Cu3Si4O10(OH)2 in #15 by r2SCAN+U+rVV10 (remark: the magnetic order is undecided) => maximum local magnetic moment 0.75 μ_B, magnetic polarization J 0.00 T, energy of the lowest non-ferromagnetic order relative to the ferromagnetic state -4 meV per magnetic atom
LiGd2SiB3O10 in #4 by r²SCAN => maximum local magnetic moment 6.87 μ_B, magnetic polarization J 0.00 T, energy of the lowest non-ferromagnetic order relative to the ferromagnetic state -1 meV per magnetic atom
FeCo2Rh2 in #83 by r²SCAN => maximum local magnetic moment 3.29 μ_B, magnetic polarization J 1.63 T, modulus of the electron spin polarization P(EF) 51 %, energy of the lowest non-ferromagnetic order relative to the ferromagnetic state 60 meV per magnetic atom
CeNiTl in P-62m by r²SCAN (remark: the magnetic order is undecided) => maximum local magnetic moment 0.85 μ_B, magnetic polarization J 0.00 T, modulus of the electron spin polarization P(EF) 0.00 %, energy of the lowest non-ferromagnetic order relative to the ferromagnetic state -2 meV per magnetic atom
Mn2FeOs5 in Amm2 by r²SCAN => maximum local magnetic moment 2.91 μ_B, magnetic polarization J 0.14 T, modulus of the electron spin polarization P(EF) 17 %
CoPd5 in #65 by r²SCAN => maximum local magnetic moment 2.36 μ_B, magnetic polarization J 0.53 T, modulus of the electron spin polarization P(EF) 53 %, energy of the lowest non-ferromagnetic order relative to the ferromagnetic state 61 meV per magnetic atom
Sc2TcCo in #225 by r2SCAN+rVV10 => maximum local magnetic moment 1.33 μ_B, magnetic polarization J 0.00 T, modulus of the electron spin polarization P(EF) 0.00 %, energy of the lowest non-ferromagnetic order relative to the ferromagnetic state -161 meV per magnetic atom
Mg2Ni3O6 in #12 by r²SCAN (remark: the magnetic order is undecided) => maximum local magnetic moment 1.60 μ_B, magnetic polarization J 0.00 T, energy of the lowest non-ferromagnetic order relative to the ferromagnetic state -1 meV per magnetic atom
Nb2MoO7 in #12 by r2SCAN+rVV10 (remark: the magnetic order is undecided) => maximum local magnetic moment 0.76 μ_B, magnetic polarization J 0.05 T, modulus of the electron spin polarization P(EF) 23 %, energy of the lowest non-ferromagnetic order relative to the ferromagnetic state -3 meV per magnetic atom
Al35VN36 in #156 by r²SCAN (remark: the magnetic order is undecided) => maximum local magnetic moment 1.46 μ_B, magnetic polarization J 0.03 T, energy of the lowest non-ferromagnetic order relative to the ferromagnetic state 0.0 meV per magnetic atom
orthorhombic perovskite CaCrO3 by HSE06 => maximum local magnetic moment 1.62 μ_B, magnetic polarization J 0.00 T, energy of the lowest non-ferromagnetic order relative to the ferromagnetic state -27 meV per magnetic atom [measured: ordered moment 1.2 μB (perovskite, for Cr, quoted experimental value)]
FeTa2Te6 in C2/m by r2SCAN+rVV10 => maximum local magnetic moment 2.08 μ_B, magnetic polarization J 0.00 T, modulus of the electron spin polarization P(EF) 0.00 %, energy of the lowest non-ferromagnetic order relative to the ferromagnetic state -14.3 meV per magnetic atom